Heat capacity at 300 K, by material and method

TiSi2-type RuAl2. Calculations give 64.77 J/(K mol RuAl2) with DFT-LDA, 65.04 J/(K mol RuAl2) with DFT (PBEsol) and 64.68 J/(K mol RuAl2) with r2SCAN meta-GGA. In the lab it is 62.01 J/(mol K) (heat capacity, orthorhombic TiSi2 type, ceramic, 300 K, laser flash).

Re3As7 (Im-3m). Calculations give 239 J/(K mol Re3As7) with PBEsol, quasi-harmonic to first order, at constant pressure, with the electrons' part, if any. Experiment gives 248.64 J/(mol K) (heat capacity, single crystal, 298.15 K).

CdI2-type SnSe2. Calculations give 72.3 J/(K mol SnSe2) with r2SCAN+rVV10. Experiment gives 76.7 J/(mol K) (heat capacity, 298.15 K).

cubic BaF2 (Fm-3m). Calculations give 70.53 J/(K mol BaF2) with DFT-LDA, 71.64 J/(K mol BaF2) with DFT (PBEsol) and 71.7 J/(K mol BaF2) with r2SCAN meta-GGA. Measurements give 71.21 J/(mol K) (heat capacity, fluorite, 298 K), 71.1 J/(mol K) (heat capacity, 300.7 K), 72 J/(mol K) (heat capacity, fluorite, single crystal, 300 K) and 72.221 J/(mol K) (heat capacity, 298.15 K).

rutile-type RuO2. Calculations give 53.97 J/(K mol RuO2) with PET-OMAD-S (machine-learned potential), 55.8 J/(K mol RuO2) with r2SCAN meta-GGA and 55.23 J/(K mol RuO2) with DFT (PBEsol). Experiment gives 56.5 J/(mol K) (heat capacity, 298 K) and 56.52 J/(mol K) (heat capacity, 298 K).

β-Ca2SiO4 (P21/c). Calculations give 129.5 J/(K mol Ca2SiO4) with r2SCAN, quasi-harmonic to first order, at constant pressure, with the electrons' part, if any. In the lab it is 128.6 J/(mol K) (heat capacity, β (larnite), 298.15 K), 128.8 J/(mol K) (heat capacity, β (larnite), 298 K), 30.69 cal/(mol K) (heat capacity, larnite, 298 K) and 128.7 J/(mol K) (heat capacity, β, 298.16 K).

MgCd (Pmma). Calculations give 50.38 J/(K mol MgCd) with DFT (PBEsol) and 49.92 J/(K mol MgCd) with PET-OMAD-S (machine-learned potential). Measurements give 12.35 cal/(mol K) for MgCd (heat capacity, 298 K) and 51.6 J/(mol K) for CdMg (heat capacity, 298 K).

delta-Ni2Si. Calculations give 68.4 J/(K mol Ni2Si) with r2SCAN meta-GGA. Measurements give 72.57 J/(mol K) (heat capacity, 298.15 K) and 16.8 cal/(mol K) (heat capacity, 293 K).

η2-CuAl (C2/m). Calculations give 46.6 J/(K mol CuAl) with r2SCAN meta-GGA. Experiment gives 48.2 J/(mol K) (heat capacity, 298 K).

NaCl-type CaSe. Calculations give 48.8 J/(K mol CaSe) with DFT (PBE), 48.4 J/(K mol CaSe) with r2SCAN meta-GGA and 48.2 J/(K mol CaSe) with DFT-LDA. Measurements give 48.1 J/(mol K) (heat capacity, B1, 298.15 K) and 11.5 cal/(mol K) (heat capacity, 298.15 K).

ZnAl2O4 spinel (Fd-3m). Calculations give 117.6 J/(K mol ZnAl2O4) with a learned potential, quasi-harmonic to first order, at constant pressure, without any electrons' part, on a structure that the potential relaxed and DFT didn't, 119.7 J/(K mol ZnAl2O4) with r2SCAN meta-GGA and 119.7 J/(K mol ZnAl2O4) with r2SCAN, quasi-harmonic to first order, at constant pressure, with the electrons' part, if any. Experiment gives 119.36 J/(mol K) (heat capacity, 298 K) and 124 J/(mol K) (heat capacity, spinel).

rock-salt AgCl (Fm-3m). Calculations give 51.46 J/(K mol AgCl) with DFT (PBEsol), 50.3 J/(K mol AgCl) with DFT-LDA and 51.24 J/(K mol AgCl) with r2SCAN meta-GGA. Experiment gives 50.8 J/(mol K) (heat capacity, face centered cubic).